According to r2SCAN+rVV10, Fr2TaOF5 (space group P2_1/m) has a theoretical density of 6.93 g/cm^3 and an energy relative to competing phases of -25 meV/atom.
According to HSE06@PBE, CdZn3S2Se2 (space group P3m1) has a calculated lowest direct bandgap of 1.577 eV.
According to DFT (r2SCAN), MoAlB MAB phase has an average volume per atom of 11.6 Å³/atom. In experiments on it, the volume is 11.61 Å³/atom (diffraction).
According to DFT-LDA, MgCu2-type LuAl2 has a density of states within about 0.2 eV of the Fermi energy of 0.625 states/eV per atom.
At the r2SCAN+rVV10 level, TbBiTe3 (space group Fddd) (remark: 4f moments left out) shows a net magnetization of 0.00 μB/atom.
According to r2SCAN, with a core hole, ScHfNiIr5 (space group P4/mmm) (element: Ni) has an average Ni 2p3/2 binding energy (core-hole method) of 852.11 eV and a range of Ni 2p3/2 core-level binding energies across sites of 0.00 eV.
At the DFT (r2SCAN) level, MnB4O6N (space group I-4m2) shows a largest atomic magnetic moment of 3.26 μB and a spontaneous magnetization of 0.49 T.
According to DFT (PBE), NiRu2Ga3 (space group P-3m1) has a calculated E_g of 0.00 eV.